Computed values

Calculations on LaGa6Zn [P4/mmm] with HSE yield a calculated band gap of 0.00 eV.
Calculations on HfZrCr2Mo2 [Imm2] with HSE03 yield a calculated band gap of 0.00 eV.
Calculations on tetragonal CoPt2Ni3Si6 [P4mm, no. 99] (uniaxial strain ε = +1% along [110]) with LAK yield a calculated band gap of 0.00 eV.
With HSE, we obtain for monoclinic Tl2BiScTe4 [P2/m, no. 10] a calculated band gap of 0.54 eV.
With HSE, we obtain for tetragonal U2Co3IrP4 [P-4m2, no. 115] a calculated band gap of 0.00 eV.
With HSE03+SOC, we obtain for monoclinic Au3Ni4In2 [C2/m, no. 12] (biaxial ε_∥ = +2%, (001) plane) a calculated band gap of 0.00 eV.
Calculations on ZnAt2 [P42/nmc] with GGA-PBEsol yield a calculated band gap of 1.22 eV.
Calculations on Ti2TaMoC3 [P-1] (P-1 order with 60% unlike pairs) with HSE yield a calculated band gap of 0.00 eV.
Calculations on tetragonal Pu2Ti2O5Te2 [I4/mmm, no. 139] with HSE yield a calculated band gap of 0.00 eV.
Calculations on cubic perovskite barium zirconate ([001] axis strained by +2%, remaining dimensions unchanged) with B3PW91 yield a calculated band gap of 4.79 eV. In experiments on unstrained BaZrO3 (cubic perovskite, Pm-3m), the band gap is 4.74 eV (UV-visible transmittance).
Calculations on orthorhombic LiCuMgSiO4 [C222_1, no. 20] with HSE yield a calculated band gap of 3.10 eV.
Calculations on CsAlSe2 [C2/c] with HSE yield a calculated band gap of 3.75 eV.
Calculations on hexagonal InPbSb [P6_3mc, no. 186] (+3% biaxial (0001) strain at constant perpendicular cell length) with HSE yield a calculated band gap of 0.00 eV.
With B1WC, we obtain for tetragonal AgInGeS4 [I-4, no. 82] a calculated band gap of 2.69 eV.
With HSE, we obtain for R-niobium pentoxide [C2/m, no. 12] a calculated band gap of 3.62 eV. In experiments on Nb2O5 (phase not stated), the band gap is 3.4 eV (n-type).
With HSE, we obtain for monoclinic C8H12BrN3O3S [P2_1, no. 4] a calculated band gap of 3.89 eV.